Simulation summary

vanadium iridium nitride V3IrN (space group R-3c)
functional: r2SCAN
formation energy from the elements: -0.83 eV/atom

sodium barium magnesium germanide Na2BaMg2Ge2 (space group R-3m)
functional: PBE
crystal density: 3.36 g/cm³
cohesive energy: 2.32 eV/atom
N(E_F): 0.07 per eV per atom

vanadium tungsten germanide VWGe4 (space group P4/mmm)
functional: MACE-MPA-0 (machine-learned potential)
bulk modulus: 135 GPa

cesium gallium bromide CsGaBr3 (space group Fm-3m)
functional: r2SCAN+rVV10
crystal density: 4.53 g/cm³
cohesive energy: 2.98 eV/atom

LaVO4 (space group P21/c)
functional: r2SCAN
average volume per atom: 13.9 A^3/atom
expt.: volume = 13.90 Å³/atom (293 K, diffraction)

defect chalcopyrite CdGa2Te4
functional: HSE06@PBE
calculated band gap: 1.76 eV

strontium palladium silicide SrPdSi (space group P2_13)
functional: r2SCAN
crystal density: 5.30 g/cm³
cohesive energy: 4.33 eV/atom
N(E_F): 0.20 per eV per atom

KPtGe2As (101) surface (space group I4mm)
functional: r2SCAN+rVV10
γ_surf: 0.79 J/m2

Mg–P in Al4Ga31In1N36
functional: HSE06 momentum matrix elements and transition energies
radiative electron capture coefficient: 0.764 10⁻¹³ cm³/s

Ti2AlCu intermetallic (space group P4mm)
functional: PBE
remark: doubtful: it includes the strain energy of another functional's geometry
formation energy from the elements: -0.22 eV/atom

SrCaI2Br2 (space group C2/m)
functional: HSE06
calculated band gap: 4.91 eV

niobium iridium boride Nb2IrB2 (space group Immm)
functional: PBE
crystal density: 10.93 g/cm³
cohesive energy: 7.47 eV/atom
N(E_F): 0.54 per eV per atom

TiHfCN (space group P4/mmm)
functional: PBEsol
electrical resistivity at 300 K: 14.7 μΩ-cm

strontium zirconium nitride SrZrN2 (space group P4/nmm)
functional: r2SCAN
remark: or more
maximum directional electron effective mass: 50 m_0

scandium gallium carbide Sc3GaC (space group Pm-3m)
functional: PBEsol
frequency of the lowest Γ-point optical mode (negative values denote imaginary frequencies): 134.6 cm^-1

silver manganese fluoride AgMnF3 (space group Cmcm), gap: HSE06, wavelength: 589, thickness: 500
functional: an independent-particle absorption spectrum (r2SCAN+U, shifted to HSE06's gap)
calculated blueshift of the optical absorption onset from the electronic band gap: 0.69 eV
polarization-dependent absorption edge shift: 0.60 eV
optical absorption coefficient α at 589 nm: 0.00 per μm
photovoltaic efficiency limit for an absorber thickness of 500 nm: 2.1 %
589 nm refractive index: 1.69
birefringence Δn at 589 nm: 0.042

cesium cobalt oxide Cs2Co2O5 (space group R32)
functional: r2SCAN+U+rVV10
crystal density: 3.96 g/cm³

sodium zinc nitride NaZnN (space group P2_13)
functional: r2SCAN
crystal density: 4.32 g/cm³
cohesive energy: 2.56 eV/atom

Rb5IO6 (space group C2/m)
functional: r2SCAN
crystal density: 4.57 g/cm³
E_compound − E_competing phases: -80 meV/atom
cohesive energy: 3.13 eV/atom

α-TeI (space group P-1), isolated sheet, 1-layer slab
functional: PBE+D3(BJ)
remark: doubtful
cleavage energy: 0.33 J/m2

sodium lithium iron arsenide NaLi2FeAs2 (space group I-42d)
functional: r2SCAN
crystal density: 3.52 g/cm³
E_compound − E_competing phases: 73 meV/atom
cohesive energy: 2.95 eV/atom

tantalum niobium nitride Ta5NbN6 (space group Cm), neutral Ta vacancy (site 3 of 4), 24-atom supercell
functional: LDA
remark: doubtful
density of electronic states g(E) within roughly 0.4 eV on either side of the Fermi level: 0.244 states/eV per atom

W2S3Se (space group Pm), sheet, 2 layers
functional: rev-vdW-DF2
cleavage energy: 0.38 J/m2

chalcopyrite ZnSiSb2
functional: r2SCAN with independent particles and r2SCAN's gap, at long wavelengths
Δn(ω→0) in the IPA: 0.040
static refractive index in the independent-particle approximation: 3.81